Ionization energy
- Re: 7.83 eV
- Y: 6.22 eV
- Al: 5.99 eV
- Co: 7.88 eV